Computed values

| Formula | Symmetry | System | experiment | Theory | Remark | Result |
|---|---|---|---|---|---|---|
| XeF2(101) [I4/mmm] deposited on Ge(100) [Fd-3m] | - | - | - | r2SCAN+rVV10 with HSE06 band edges | - | valence band offset of the film with respect to the substrate -3.50 eV; conduction band offset of the film with respect to the substrate -0.295 eV |
| Ca3Pt on amorphous HfO2 | - | - | - | DFT-r2SCAN | a learned potential made the glass | work function of the separated electrode 2.78 eV |
| YAB (YAl3B4O12) | R32 | pressurized to 8 GPa | YAl3B4O12 (R32) at ambient pressure: volume = 9.03 Å³/atom (diffraction) | DFT-PBEsol | - | cell volume per atom 9 Å3/atom |
| (1 2 1)-oriented HfZr4TiSi4 surface | P4/m | - | - | the study of adsorption in HSE06 (starting from r2SCAN's structures) | - | HSE06 adsorption energy of H -1.34 eV; OH adsorption energy (HSE06) -2.367 eV; HSE06-calculated ΔE_H* − ΔE_OH* 1.03 eV |
| Cu2WTe4 | I-42m | - | - | r2SCAN+rVV10 and r2SCAN | signs depend on the cell's orientation | piezo coefficient d14 -6.0 pC/N; piezo coefficient d36 1.4 pC/N |
| Cs2In2Cl5 | Imma | - | - | r2SCAN+rVV10 | - | plasma energy 2.07 eV; √⟨v_F²⟩ 7.97 ×10⁵ m/s; ρ·λ 92.5 ×10⁻¹⁶ Ω m²; smallest principal plasma frequency 0.94 eV; largest principal plasma frequency 2.48 eV; resistivity scaling figure of merit ρλ for the best axis 64.8 ×10⁻¹⁶ Ω m² |
| (0 0 1)-oriented Cu2MgSiSe3S surface | Cm | - | - | DFT-r2SCAN | may be polar | γ_surf 1.0 J/m^2 |
| Pb4CdS5 | Immm | neutral Pb on the S site (site 1 of 3), 30-site supercell | - | DFT-r2SCAN | - | mean outward relaxation of the nearest neighbours around the defect 0.106 Å; maximum displacement of a host atom from its unrelaxed position 0.141 Å |
| Mn5Co | P4/mmm | - | - | DFT-r2SCAN | - | Js 0.66 T; spin polarisation P(EF) 2 % |
| Sr2TiO3F2 | P4/nmm | (100) surface, 7.5 Å film | - | BEEF-vdW | - | CBM depth below vacuum 2.6 eV |
| Sb4O2S2TeSe | P1 | - | - | r2SCAN+D3(BJ) | - | cell volume per atom 24 Å3/atom |
| CdSiP2 | I-42d | P on the Cd site | - | r2SCAN with HSE06 band edges | - | ZPL energy for hole capture by the 0 charge state 1.02 eV; lattice relaxation energy for hole capture by the 0 charge state 0.37 eV; average phonon energy for hole capture in charge state 0 25 meV; Huang–Rhys factor S (lower bound, hole capture, q = 0) 15.1; classical barrier ΔEb for non-radiative hole capture in the 0 charge state 0.28 eV; PL band maximum ħω_max for radiative capture of a VBM hole in charge state 0 0.64 eV |
| Nb2Tl | I4/mmm | - | - | DFT-r2SCAN | - | softest optical mode frequency at q = 0 (negative if unstable) 124.2 1/cm |
| Cd(NH2)I | Pmma | - | - | AFQMC on cohesion (against r2SCAN+rVV10) | - | auxiliary-field quantum Monte Carlo correction to the cohesive energy -0.06 eV/atom |
| Ba3Pb5 | Cmcm | - | - | DFT-r2SCAN | - | near-Fermi-level density of states (DOS, window half-width ≈ 0.4 eV) 0.467 states/eV per atom |
| Mn2Al2C3 | R-3m | double counting: fixed, bands: r2scan, kelvin: 600 | - | r2SCAN+DMFT at 600 K with a fixed double counting | - | DMFT magnetic-ion character of the band-edge states (lesser of the two edge values, 0 if there is no gap or a broad band defines it) 0.00 % |
| Rb3Tm2SbTe6 | C2/m | - | - | r2SCAN+rVV10 shifted to the HSE06 gap | 4f levels left out | theoretical excess of the optical onset over the energy gap 0.12 eV; direct optical absorption onset E_onset at 10 μm⁻¹ 2.62 eV; linear absorption coefficient (direct transitions, 589 nm) 0.00 per μm; limiting efficiency of a 0.5-micrometre-thick solar cell based on the direct absorption spectrum 9.7 % |
| C11H16N4O5 | P21 | - | - | r2SCAN+rVV10 shifted to the HSE06 gap | - | index of refraction along b at a wavelength of 589 nm 1.62; refractive index at 589 nm for light polarized at 25° to a 1.65; refractive index at 34° from [001] at a wavelength of 589 nm 1.70 |
| TaNbCo2Si4 | P-4m2 | - | - | PET-OMat-S (machine-learned potential) | without LO-TO splitting | highest-frequency Γ mode without LO–TO splitting 395 1/cm |
| BaBe8As6 | R-3 | - | - | DFT-HSE06 | - | theoretical lowest direct bandgap 1.52 eV; theoretical SOC-corrected band gap 0.74 eV; theoretical lowest direct energy gap with spin–orbit effects 1.51 eV |
| KPb2YI8 | P2/m | - | - | r2SCAN+rVV10 | - | EFG Vzz (K) -0.42 ×10²¹ V/m²; η of the EFG at K 0.54; magnitude of the K quadrupole coupling constant 0.608 MHz; highest K NQR frequency 0.318 MHz; EFG Vzz (Pb) -6.19 ×10²¹ V/m²; η of the EFG at Pb 0.89 |
| Y3RhIr2Al2Sn | Amm2 | - | - | DFT-r2SCAN | - | unscreened Drude plasma frequency ħω_p 3.40 eV; unscreened plasma energy (minimum over polarisation directions) 2.33 eV; lowest plasmon energy ħω_pl 15.34 eV; solar absorptance at zero transmittance 42 %; luminous transmittance of a 10 nm thick film 25 %; bandwidth of hyperbolic dispersion 0.00 eV |
| Bi3ScSe6 | P21/m | holes | - | r2SCAN + spin-orbit coupling | The undoped crystal's own electrons and holes change the coefficient by 10 μV/K or more up to 10¹⁹ per cm³ at 600 K and up to 10²⁰ at 900 K, and the second set's often at heavier doping and lower temperature too. Those values, of which some even have their sign reversed, hang on the gap, and on giving electrons and holes the same relaxation time. r2SCAN usually makes a gap too narrow. HSE06 gives these bands a gap of 0.56 eV | Seebeck coefficient at 300 K and a carrier concentration of 1e+18 cm⁻³ 490 μV/K; Seebeck coefficient at 300 K and a carrier concentration of 1e+19 cm⁻³ 295 μV/K; Seebeck coefficient at 300 K and a carrier concentration of 1e+20 cm⁻³ 118 μV/K; Seebeck coefficient at 300 K and a carrier concentration of 1e+21 cm⁻³ 25 μV/K |
| C16H10F8I2O3S | P-1 | - | - | r2SCAN+rVV10 | - | mean atoms-in-molecules (AIM) basin volume for C 8.6 Å^3; mean atoms-in-molecules (AIM) basin volume for H 5.5 Å^3; mean atoms-in-molecules (AIM) basin volume for O 15.5 Å^3; mean atoms-in-molecules (AIM) basin volume for S 15.8 Å^3; mean atoms-in-molecules (AIM) basin volume for I 42.2 Å^3; mean atoms-in-molecules (AIM) basin volume for F 15.2 Å^3 |